AgCuGa2Te2Se2 in C2 by r²SCAN+rVV10 -> barycentre of the filled part of the Se 4p band referenced to the valence band edge Ev -3.56 eV
TiVCN in R3m by r²SCAN -> net magnetic moment μ 0.00 μB per atom
CdSbI in P2_1/m by optB88-vdW -> lowest optical phonon frequency at Γ (imaginary shown as negative) 17.51 cm⁻¹
NaAu4In2 in I4/mmm by r²SCAN -> net magnetic moment μ 0.00 μB per atom
LaMgGa3 in I-4m2 by r²SCAN -> lanthanum 5d density of states at the Fermi energy per eV per lanthanum atom 0.88, lanthanum 4f density of states at the Fermi energy per eV per lanthanum atom 0.16, gallium 4s density of states at the Fermi energy per eV per gallium atom 0.11, gallium 4p density of states at the Fermi energy per eV per gallium atom 0.25
Cd4Te3S in Pmm2 by r²SCAN+rVV10 shifted to the HSE06 gap -> calculated absorption onset energy minus bandgap 0.16 eV, energy at which direct absorption first reaches 10 per micrometre 2.92 eV, direct optical absorption coefficient α at λ = 589 nm 5.0 per μm, ideal solar cell efficiency for a 0.5 μm thick absorber with direct absorption only 28.9 %
TlCu(SeO4)(OH) in P21/m by r²SCAN+U -> volume 13.7 Å³/atom [experiment: volume = 13.69 Å³/atom (diffraction)]
Ca2ZnO3 in P-3m1 by HSE -> calculated bandgap 4.69 eV
Rb3VOF5 in I4mm by r²SCAN+U -> E_hull 8 meV/atom, volumetric mass density 3.75 g/cc
BiHgInS4 in Imma by HSE -> calculated min. direct gap 1.69 eV, calculated energy gap including spin-orbit interaction 0.97 eV, calculated spin-orbit-corrected direct band-gap energy 1.66 eV
wurtzite-stannite Cu2ZnSiS4, Al_Zn, under the most favorable growth conditions for the defect by r²SCAN with HSE06 band edges (remark: further charges may be stable) -> defect formation energy at the valence band maximum (q = +1) -0.38 eV
CsSn2Cl5 in I4/mcm, CB electrons by HSE06+SOC -> thermopower at 300 K for a doping level of 1e+18 cm⁻³ -512 μV/K, thermopower at 300 K for a doping level of 1e+19 cm⁻³ -315 μV/K, thermopower at 300 K for a doping level of 1e+20 cm⁻³ -131 μV/K, thermopower at 300 K for a doping level of 1e+21 cm⁻³ -88 μV/K